When Ag$_2$Bi$_2$SeS$_5$ (Cm) (at 3 GPa) is calculated with OFR2 (remark: doubtful: the average over energy may be far from the value at the Fermi level itself, and can even change the other way), the density of states within about 0.2 eV of the Fermi energy is 0.467 states/eV per atom.
We ran HSE06 on SrLa$_2$SnO$_6$ (R3) and found that its V/N is 15.7 Å³/atom.
We ran r2SCAN on SrAuGe$_2$ (Cmcm) and found that its shear modulus is 20.2 GPa, its Young's modulus of elasticity is 55.1 GPa, its ν is 0.36, its ρ$_{calc}$ is 7.77 g cm⁻³, its K is 64.1 GPa and its universal anisotropy index A^U is 2.1.
We ran r2SCAN on the (101) surface of Ba$_2$Ti$_2$Fe$_2$As$_4$O (I4/mmm) (As termination above Ti and, on the other side, As termination above Fe) and found that its averaged surface energy E$_{surf}$ is 1.08 J m⁻² and its tensile surface stress averaged over both faces and all in-plane directions is 0.4 N/m.
We ran an optimally tuned hybrid with spin-orbit coupling on RbAuCl4 (C2/c) (on the r2SCAN+rVV10 structure) and found that its calculated E$_{gap}$ is 4.65 eV. As measured, it has an optical gap of 2.37 eV (layered ABX4 type, monoclinic, powder absorption spectroscopy).
When NiF3 (R-3) is calculated with HSE06, the calculated E$_{gap}$ is 2.45 eV.
We ran r2SCAN on La$_6$Ga$_{11}$NbO$_{28}$ (C2) and found that its energy above the ground-state hull is 6 meV atom⁻¹, its crystal binding energy relative to isolated atoms is 5.79 eV/atom and its ρ$_{calc}$ is 5.89 g cm⁻³. Experimentally, La3Nb0.5Ga5.5O14 (alloy, langasite type, P321) has a density of 5.95 g/cm³ (single crystal, 298 K).
When V$_6$Al$_2$C (Immm) is calculated with PBEsol, the a is 5.636 Å, the cell parameter along the b axis is 5.867 Å, the lattice parameter c is 6.903 Å, the ρ$_{calc}$ is 5.407 g cm⁻³ and the average distance from each atom to its closest neighbor is 2.148 Å.
We ran r2SCAN on HfTiMoRh (P4mm) and found that its volume-specific absorption cross-section σ$_{abs}$/V of a small sphere in H₂O (400–700 nm) is 13 μm²/μm³ and its volume-specific absorption cross-section σ$_{abs}$/V of a small sphere in H₂O (700–1350 nm) is 4.2 μm²/μm³.
When MnFe$_2$Al$_3$ (P4/mmm) is calculated with rev-vdW-DF2, the enthalpy of formation is -0.33 eV/atom.
We ran r2SCAN on Sr$_2$TaNbO$_6$ (Fm-3m) and found that its density of states at the Fermi energy is 0.24 per eV per atom.
When BaPbSi$_3$O$_9$ (P-6c2) is calculated with r2SCAN, the enthalpy of formation is -2.67 eV/atom.